Calculated properties

Formula & Symmetry & Theory & E_form [eV atom⁻¹] & lab value \\
\hline
Co2FeAl & Fm-3m & PET-OMat-S (machine-learned potential) & -0.36 & Co2FeAl (alloy, Pm-3m): formation enthalpy -90 kJ/mol, or -0.2332 eV/atom (298 K, high-temperature direct synthesis calorimetry) \\
monoclinic ferrous pyrophosphate & C2/m & r²SCAN & -2.02 & - \\
orthorhombic TiIr & Cmmm & PET-OMat-S (machine-learned potential) & -0.87 & - \\
monoclinic Lu₂GeO₅ & C2/c & r²SCAN & -3.14 & - \\
orthorhombic Tl₂InCl₃ & Cmcm & r2SCAN+rVV10 & -1.11 & - \\
hexagonal BaSr₅ & P6̄2m & r²SCAN & -0.04 & - \\
trigonal PbHfCl₆ & P3̄1c & r2SCAN+rVV10 & -1.89 & - \\
tetragonal sodium niobate & P4/mbm & r²SCAN & -2.73 & NaNbO3 (Pbcm): formation enthalpy -1315.9 kJ/mol (298 K) \\
tetragonal ZnBeO₂ & I4̄2d & vdW-DF3-opt2 & -2.23 & - \\
KSrIrH6 & F-43m & PBEsol & -0.58 & - \\
tetragonal MnOsSi₄ & P4/mmm & RPA@r2SCAN & -0.19 & - \\
hexagonal Y₂Sc₆Zr & P6̄2m & r²SCAN & 0.08 & - \\
D024 ZrPd₃ & P6₃/mmc & r²SCAN & -0.85 & formation enthalpy -338 kJ/mol \\
tetragonal Pd₁₂Sn₃Te & P4/mmm & r²SCAN & -0.41 & - \\
rhombohedral Fr₄MnCl₆ & R3̄c & r2SCAN+U & -2.05 & - \\
monoclinic CsRbThGeS₄ & P2/m & mBEEF & -1.40 & - \\